DFT results

ordered Ga<sub>0.5</sub>Al<sub>0.5</sub>N (No. 123), -1% biaxial strain in the (100) plane by PBEsol+D3(BJ) → theoretical E<sub>g</sub> (direct) 2.385 eV
Y2Pd5Zn5 (Pmmm) by DFT-r2SCAN → formation energy per atom -0.69 eV atom⁻¹
Mn<sub>4</sub>GaSe<sub>4</sub>S<sub>4</sub> (No. 216) by r2SCAN+rVV10 → largest local moment 3.73 Bohr magnetons, saturation magnetisation μ_0M_s 0.68 T, abs((N_↑ − N_↓)/(N_↑ + N_↓)) at E<sub>F</sub> 91 %, E(lowest non-FM order) − E(FM) 51 meV per magnetic atom
Co<sub>3</sub>Rh<sub>3</sub>Pt<sub>2</sub> (No. 47) by DFT-r2SCAN → resistivity–mean free path product along the worst axis 8.77 ×10⁻¹⁶ Ω m², degree of spin polarization of the current 13 %
LiCa<sub>2</sub>C<sub>3</sub>H (No. 127), missing Li atom, in the growth that favours it most by r2SCAN with HSE06 band edges → defect formation energy with E<sub>F</sub> halfway between the VBM and CBM 0.09 eV
Ba2SnTe3 (C2/c), (001) surface, 4.5 Å film by DFT-PBEsol → valence band maximum below the vacuum level 3.88 eV
Sc<sub>8</sub>C<sub>3</sub>ON<sub>3</sub> (No. 166) by DFT-r2SCAN → bare conduction-electron plasma energy E<sub>p</sub> 2.65 eV, lowest of the three principal unscreened plasma energies 2.32 eV, lowest plasmon energy 12.37 eV, opaque-surface solar absorptance α<sub>sol</sub> 62 %, visible transmittance T<sub>vis</sub> at a film thickness of 10 nm 46 %, hyperbolic spectral bandwidth Δ(ħω) 0.00 eV
wurtzite ZnO, defect pair of N on the O site and a missing Zn atom by DFT-r2SCAN (remark: N_O–v_Zn can rearrange into a lower defect) → complex binding energy (N<sub>O</sub><sup>•</sup> + v<sub>Zn</sub><sup>×</sup> -> (N<sub>O</sub>–v<sub>Zn</sub>)<sup>•</sup>, positive if bound) 2.24 eV, complex binding energy (N<sub>O</sub><sup>×</sup> + v<sub>Zn</sub>′′ -> (N<sub>O</sub>–v<sub>Zn</sub>)′′, positive if bound) 0.52 eV
Ba<sub>2</sub>Pd<sub>7</sub>Al<sub>12</sub> (No. 174) by DFT-r2SCAN → real permittivity ε′ at 633 nm -4.2, imaginary permittivity ε″ at 633 nm 18
Zr<sub>2</sub>B (No. 63) by DFT-r2SCAN → principal EFG component V<sub>zz</sub> at the B site 0.24 ×10²¹ V/m², EFG asymmetry parameter η at the B site 0.78, size of the B NMR quadrupolar coupling C<sub>Q</sub> 0.234 MHz, highest NQR transition frequency for B 0.128 MHz
rhombohedral TiF3 (R-3c) by DFT-PBEsol → volume per atom 14.8 Å3/atom; vs expt.: volume = 14.53 Å³/atom (diffraction)
ordered Hg<sub>0.75</sub>Cd<sub>0.25</sub>S (No. 121) by r2SCAN+rVV10 → formation energy per atom -0.34 eV atom⁻¹
Co<sub>5</sub>Fe (No. 65) by PBEsol+SOC → density of states N(E) averaged over approximately E<sub>F</sub> ± 0.2 eV 1.003 states/eV per atom, largest atomic spin magnetic moment 2.618 Bohr magnetons, magnitude of the largest atomic orbital magnetic moment 0.081 Bohr magnetons
AgInSiS4 (I-4) by DFT-r2SCAN → 16 component of the elastic stiffness tensor in Voigt notation -0.4 GPa
VGeSi (No. 153) by DFT-r2SCAN → V 3d orbital occupancy per atom 4.2, mean energy of the filled vanadium 3d states measured from the Fermi level -1.97 eV, Ge 4s orbital occupancy per atom 1.3, mean energy of the filled germanium 4s states measured from the Fermi level -9.13 eV, Ge 4p orbital occupancy per atom 2.8, mean energy of the filled germanium 4p states measured from the Fermi level -4.68 eV
Mg<sub>2</sub>Rh<sub>3</sub>Al<sub>9</sub> (No. 15) by DFT-r2SCAN → formation energy per atom -0.57 eV atom⁻¹
Sr<sub>11</sub>InSb<sub>9</sub> (No. 45) by r2SCAN+rVV10 → Pugh's ductility index (B/G) 1.48, speed of longitudinal sound waves 3.65 km/s, shear wave velocity 2.17 km/s, Debye velocity 2.41 km/s, characteristic Debye temperature Θ 221 K, κ<sub>L</sub>,min 0.42 W m⁻¹ K⁻¹
B20 TcSi by DFT-HSE06 → density of states N(E) averaged over approximately E<sub>F</sub> ± 0.4 eV 0.492 states/eV per atom
InGaAs2, Mo migration by the interstitial mechanism, ordered zinc-blende, charge +2, unpaired electrons: 2 by RPA+ on HSE06's orbitals (remark: The search reached its limit of time before it had tried every likely hop, so a lower path is likelier than usual; If the spin changes on the way, to 4 unpaired electrons, the barrier in r2SCAN could be as low as 0.62 eV; If the spin changes on the way, to 4 unpaired electrons, the barrier in HSE06 could be as low as 0.62 eV; The program warned of gap_may_close) → E<sub>m</sub> in the (0 0 1) plane 1.05 eV
Pd<sub>8</sub>Sn<sub>2</sub>B (No. 71) by DFT-r2SCAN → bare conduction-electron plasma energy E<sub>p</sub> 5.35 eV, lowest of the three principal unscreened plasma energies 4.37 eV, −Re(ε)/Im(ε) at a wavelength of 633 nm 0.38, opaque-surface solar absorptance α<sub>sol</sub> 35 %, visible transmittance T<sub>vis</sub> at a film thickness of 10 nm 29 %, hyperbolic spectral bandwidth Δ(ħω) 0.00 eV
CaGeF<sub>6</sub> (No. 148) by DFT-r2SCAN → compression modulus 12 GPa
PbThO<sub>4</sub> (No. 13) by HSE06+D3 → theoretical band gap 3.09 eV
TiH<sub>2</sub>Cl<sub>3</sub> (No. 194) by r2SCAN+U+rVV10 → size of the H NMR quadrupolar coupling C<sub>Q</sub> 0.225 MHz, highest NQR transition frequency for H 0.169 MHz, principal EFG component V<sub>zz</sub> at the Cl site -6.99 ×10²¹ V/m², EFG asymmetry parameter η at the Cl site 0.28, size of the Cl NMR quadrupolar coupling C<sub>Q</sub> 13.8 MHz, highest NQR transition frequency for Cl 7.00 MHz
CsAg<sub>2</sub>VSeS<sub>3</sub> (No. 5) by r2SCAN+rVV10 → formation energy per atom -0.79 eV atom⁻¹
SrPt<sub>2</sub>Ge (No. 62) by DFT-r2SCAN → volume per atom 19.9 Å3/atom
fergusonite YNbO<sub>4</sub> (No. 15), Ag on the Nb site, 1 in 4 by DD-PBE0 (remark: doubtful) → theoretical maximum gap around the Fermi energy 2.752 eV; vs expt.: undoped YNbO4 (monoclinic fergusonite, C2/c): band gap = 4.56 eV (powder, 300 K, diffuse reflectance)
ZnBi<sub>2</sub>MnO<sub>6</sub> (No. 146), Al on the Zn site, 1 in 4 by DFT-HSE06 → lattice parameter c 13.99 angstrom, average distance from the impurity site to the 6 nearest atoms 1.970 angstrom, ΔV<sub>atom</sub>/V<sub>atom</sub> 2.153 %
C<sub>12</sub>H<sub>8</sub>Ag<sub>3</sub>N<sub>3</sub>O<sub>7</sub> (No. 2) by r2SCAN+rVV10 → NN C–H separation 1.08 angstrom, NN O–N separation 1.25 angstrom, NN C–O separation 1.26 angstrom, NN C–N separation 1.34 angstrom, shortest C–C distance 1.38 angstrom, NN Ag–O separation 2.14 angstrom
MgHgCd2Se4 (I-42m) by AMSET without the carriers' screening of phonons (r2SCAN's bands fitted to HSE06's, with spin-orbit coupling) → hole mobility at 600 K (AMSET) 7 cm²/(V s), AMSET-calculated p-type power factor maximized over carrier concentration at 600 K 7.9 μW/(cm K²), Seebeck coefficient calculated with AMSET at 600 K and a hole concentration of 10¹⁹ cm⁻³ 432 μV/K, maximum p-type thermoelectric figure of merit at 600 K (assumed κ<sub>L</sub>) 0.34, AMSET hole mobility along the second-best axis at 600 K 7 cm²/(V s), Fröhlich scattering rate for holes in the pristine material at 600 K 258.7 per ps
Zn<sub>2</sub>ScSbO<sub>6</sub> (No. 146), hole-type charge carriers by r2SCAN with spin–orbit coupling → Seebeck coefficient S at T = 900 K and doping concentration 1e+18 cm⁻³ 860 μV/K, Seebeck coefficient S at T = 900 K and doping concentration 1e+19 cm⁻³ 662 μV/K, Seebeck coefficient S at T = 900 K and doping concentration 1e+20 cm⁻³ 464 μV/K, Seebeck coefficient S at T = 900 K and doping concentration 1e+21 cm⁻³ 265 μV/K
AgBr<sub>2</sub> (No. 129), (112) face by r2SCAN+rVV10 → WF 6.03 eV
Ra2LaSbO6 (Fm-3m) by r2SCAN with spin–orbit coupling → valence-band spin splitting 0.00 meV, spin-splitting coefficient α<sub>VB</sub> 0.00 eV Å, conduction-band spin splitting 0.00 meV, SOC-induced spin-splitting parameter α (conduction band) 0.00 eV Å